At the r²SCAN+U+rVV10 level, MnH2Cl6 in C2/c shows an electron effective mass at 4° from the a axis of 7.7 m₀, an effective mass of electrons along the crystallographic b axis of 10 m₀ and an electron effective mass at 4° from the normal to the ab plane of 14 m₀.
At the HSE06 level, BiCuSCl2 in Cmcm shows a calculated energy gap of 1.6 eV. When BiCuSCl2 (Cmcm) is measured, the band gap is 1.25 eV (orthorhombic Cmcm, powder, UV-vis-NIR diffuse reflectance).